First-principles data

formula, case, measured, method, volume per atom [Å^3/atom]
wurtzite ZnO, "biaxial ε_∥ = +1.2%, (0001) plane", "unstrained ZnO (P63mc): volume = 11.90 Å³/atom (293 K, diffraction)", DFT-PBEsol, 12